{"formula": "monoclinic CdSbI", "sg": "P21/m", "xc": "SevenNet-0+D3(BJ) (machine-learned potential)", "remark": "doubtful", "lowest optical phonon at the zone centre (negative if imaginary) [cm⁻¹]": 19.36}
{"formula": "L12 Pt3Hf", "case": "(001) plane strained biaxially by -2.25%, remaining dimensions unchanged", "xc": "hybrid DFT (HSE06)", "lowest optical phonon at the zone centre (negative if imaginary) [cm⁻¹]": 124.1}
{"formula": "hexagonal GaNiTi", "sg": "P-62m", "xc": "DFT (PBEsol)", "lowest optical phonon at the zone centre (negative if imaginary) [cm⁻¹]": 129.8}
{"formula": "tetragonal GaYCu2S4", "sg": "I-4", "xc": "DFT (r2SCAN)", "lowest optical phonon at the zone centre (negative if imaginary) [cm⁻¹]": 63.51}
{"formula": "tetragonal Ag4ZrMg3", "sg": "P4/mmm", "xc": "SOGGA", "lowest optical phonon at the zone centre (negative if imaginary) [cm⁻¹]": 48.63}
{"formula": "triclinic C10H8Br2Cl2N2Pd", "sg": "P-1", "case": "under 2 GPa pressure", "xc": "HSE06+D3(BJ)", "lowest optical phonon at the zone centre (negative if imaginary) [cm⁻¹]": 47.15}
{"formula": "triclinic GaInAg2SeTe3", "sg": "P1", "xc": "DFT (PBEsol)", "lowest optical phonon at the zone centre (negative if imaginary) [cm⁻¹]": 28.79}
{"formula": "SnSi4C3Ge2", "sg": "Cm", "xc": "DFT (r2SCAN)", "lowest optical phonon at the zone centre (negative if imaginary) [cm⁻¹]": 93.66}
{"formula": "trigonal MoNbS3Se", "sg": "P3m1", "case": "uniaxial [11-20] strain of +1.5%, laterally clamped", "xc": "r2SCAN+D3(BJ)", "lowest optical phonon at the zone centre (negative if imaginary) [cm⁻¹]": 25.18}
{"formula": "tetragonal Nb2ScLaO8", "sg": "I-4", "xc": "DFT (PBEsol)", "lowest optical phonon at the zone centre (negative if imaginary) [cm⁻¹]": 83.80, "mean electronic relative permittivity": 5.282, "long-wavelength refractive index (mean over directions)": 2.298, "birefringence (extraordinary less ordinary index)": -0.080}
{"formula": "tetragonal Sn5CoLa", "sg": "P4/mmm", "xc": "PET-OMat-S (machine-learned potential)", "lowest optical phonon at the zone centre (negative if imaginary) [cm⁻¹]": 46.03}
{"formula": "C15b Ni5Hf", "xc": "DFT (PBEsol)", "lowest optical phonon at the zone centre (negative if imaginary) [cm⁻¹]": 115.6}
{"formula": "pyrite-type ZnO2", "case": "+1% (110) biaxial strain", "xc": "r2SCAN+D4", "lowest optical phonon at the zone centre (negative if imaginary) [cm⁻¹]": 129.9, "mean electronic relative permittivity": 3.796, "long-wavelength refractive index (mean over directions)": 1.948}
{"formula": "tetragonal CdAg2SiSe4", "sg": "I-42m", "case": "under uniaxial strain of -1% in the [001] direction", "xc": "SevenNet-l3i5+D3(BJ) (machine-learned potential)", "lowest optical phonon at the zone centre (negative if imaginary) [cm⁻¹]": 19.25}
{"formula": "tetragonal RuZrN", "sg": "P4/nmm", "xc": "hybrid DFT (HSE06)", "lowest optical phonon at the zone centre (negative if imaginary) [cm⁻¹]": 137.9}
{"formula": "α-NiS", "xc": "DFT (PBEsol)", "lowest optical phonon at the zone centre (negative if imaginary) [cm⁻¹]": 93.56}
{"formula": "AlPOS3", "sg": "P1", "xc": "DFT (PBEsol)", "lowest optical phonon at the zone centre (negative if imaginary) [cm⁻¹]": 91.22, "mean electronic relative permittivity": 4.482, "long-wavelength refractive index (mean over directions)": 2.117}
{"formula": "orthorhombic MgLiN", "xc": "DFT (PBEsol)", "lowest optical phonon at the zone centre (negative if imaginary) [cm⁻¹]": 164.5, "mean lattice thermal conductivity at 300 K [W/(m K)]": 9.020, "mean lattice thermal conductivity at 300 K with a single isotope of each element [W/(m K)]": 9.152}
{"formula": "rhombohedral InRbO2", "sg": "R-3m", "xc": "DFT (PBEsol)", "lowest optical phonon at the zone centre (negative if imaginary) [cm⁻¹]": 79.35, "mean electronic relative permittivity": 4.123, "mean lattice thermal conductivity at 300 K [W/(m K)]": 7.186, "lattice thermal conductivity across the c axis at 300 K [W/(m K)]": 8.235, "lattice thermal conductivity along the c axis at 300 K [W/(m K)]": 5.088, "mean lattice thermal conductivity at 300 K with a single isotope of each element [W/(m K)]": 7.241}
{"formula": "TiNi4S4", "sg": "I-42m", "xc": "DFT (PBEsol)", "lowest optical phonon at the zone centre (negative if imaginary) [cm⁻¹]": 85.81}
{"formula": "tetragonal MnPdLaGe2", "sg": "I-4m2", "case": "+1% (110) biaxial strain", "xc": "DFT (PBEsol)", "lowest optical phonon at the zone centre (negative if imaginary) [cm⁻¹]": 72.08}
{"formula": "tetragonal TlCs4Br5", "sg": "I4", "xc": "DFT (r2SCAN)", "lowest optical phonon at the zone centre (negative if imaginary) [cm⁻¹]": 27.19, "mean electronic relative permittivity": 2.714, "long-wavelength refractive index (mean over directions)": 1.647, "birefringence (extraordinary less ordinary index)": -0.004}
{"formula": "anatase TiO2", "sg": "I41/amd", "case": "sheared by +3% between the [100] and [001] axes", "measured": "TiO2 (I41/amd): thermal conductivity 13.9 W/(m K) (film, 345 nm, in the basal plane, 295 K, beam-offset time-domain thermoreflectance)", "xc": "DFT (PBEsol)", "lowest optical phonon at the zone centre (negative if imaginary) [cm⁻¹]": 134.3, "lattice thermal conductivity across the c axis at 300 K [W/(m K)]": 10.37}
{"formula": "trigonal Ta3HfC2N2", "sg": "P3m1", "xc": "MACE-MPA-0 (machine-learned potential)", "lowest optical phonon at the zone centre (negative if imaginary) [cm⁻¹]": 55.55}